As measured, TiSi2 (Fddd) has a = 4.8, b = 8.27, c = 8.55 Å (quoted from Rosenkranz and Frommeyer, on the paper's own axes). As measured, unstrained TiSi2 (Fddd) has a density of 4.043 g/cm³.
Q: What does PBEsol give for C54 titanium disilicide (Fddd) (+2% biaxial strain in the (001) plane)?
A: The lattice constant a is 4.857 angstrom, the unit-cell parameter b is 8.345 angstrom, the unit-cell edge length c is 8.457 angstrom, the density ρ is 4.032 g/cc, the ⟨dNN⟩ is 2.530 angstrom and the minimum first-shell distance around Si is 2.525 angstrom.